First-principles data

Formula & Symmetry & Method & Remark & Formation energy [eV/atom] & measured \\
\hline
HgMg$_{2}$ & P4/nmm & revTPSS & - & -0.18 & HgMg2 (phase not stated): formation enthalpy -79.9 kJ/mol, or -0.276 eV/atom (298 K, Knudsen effusion mass spectrometry) \\
Al$_{2}$SrO$_{4}$ & P2$_{1}$/m & MS1 & - & -3.14 & Al2SrO4 (α, P21): formation enthalpy -2338.9 kJ/mol (298 K) \\
Sn$_{3}$Rb$_{2}$Te$_{5}$ & C2/m & PET-MAD-S 1.6 (machine-learned potential) & - & -0.61 & - \\
CuLaC & C2/m & r²SCAN & - & -0.23 & - \\
ZrAgNaS$_{3}$ & P2$_{1}$/m & r²SCAN & - & -1.32 & - \\
Ti$_{2}$ScN$_{3}$ & Immm & PET-MAD-S 1.6 (machine-learned potential) & - & -2.07 & - \\
RuY$_{2}$Si$_{2}$ & P4/mbm & r2SCAN-L & - & -0.77 & - \\
GaSiGe2C3N & Pm & PET-MAD-S 1.6+D3(BJ) (machine-learned potential) & - & -0.07 & - \\
IrLuSi$_{3}$ & I4mm & r²SCAN & - & -0.74 & - \\
Bi$_{2}$O$_{2}$Se & I4/mmm & GGA-PBEsol & - & -1.02 & formation enthalpy -437.7 kJ/mol, or -0.9072 eV/atom (298 K, temperature dependence of measured decomposition pressure) \\
PbCuNi$_{2}$ & Pmmn & r²SCAN & - & 0.16 & - \\
NiYGe$_{2}$ & Cmcm & r²SCAN & - & -0.74 & - \\
BiNa$_{2}$CsF$_{6}$ & R3 & HSE & - & -2.69 & - \\
IrSnO$_{4}$ & Cmmm & r²SCAN & - & -1.31 & - \\
TaZnO$_{3}$F & P$\bar{1}$ & r²SCAN & - & -2.71 & - \\
Ni$_{4}$PtIrSi$_{6}$ & Pmm2 & HSE & doubtful: it includes the strain energy of another functional's geometry & -0.56 & - \\
NiCo$_{2}$NbSi$_{5}$ & P3m1 & LDA & doubtful: it includes the strain energy of another functional's geometry & -0.57 & - \\
NaCl-type ScSb & - & r²SCAN & - & -1.12 & formation enthalpy -224 kJ/mol, or -1.161 eV/atom (298 K, direct synthesis calorimetry) \\
In$_{2}$Ir & Fm$\bar{3}$m & r²SCAN & - & -0.29 & - \\
GaTaAs & I4/mmm & r²SCAN & - & -0.35 & - \\
PdZnSr$_{3}$O$_{6}$ & R$\bar{3}$c & r²SCAN & - & -2.20 & - \\
SnSi$_{6}$C & Cm & GGA-PBEsol & - & 0.19 & - \\
TlPdTm$_{4}$ & F$\bar{4}$3m & r²SCAN & - & -0.55 & - \\
Zn$_{2}$Pd$_{3}$Sr$_{3}$ & Cmcm & r²SCAN & - & -0.57 & - \\
CoVSi & P6$_{3}$/mmc & PET-OMat-S (machine-learned potential) & - & -0.50 & - \\
Rh$_{4}$Mg$_{3}$CaN$_{4}$ & I4/mmm & HSE & - & -0.34 & - \\
Sn$_{9}$Fe$_{14}$Sb & Amm2 & r²SCAN & - & 0.18 & - \\
FeMo$_{2}$ & I4/mcm & r²SCAN & - & 0.27 & - \\
Na4CoRh3O8 & R-3m, rhombohedral & r2SCAN+U & - & -1.44 & - \\
Cu$_{3}$Ni$_{2}$Zr & P6/mmm & GGA-PBEsol & - & -0.19 & - \\
Cu$_{2}$Yb & Imma & r²SCAN & - & -0.22 & - \\
Mg$_{17}$LaCa & R3m & r²SCAN & - & -0.06 & - \\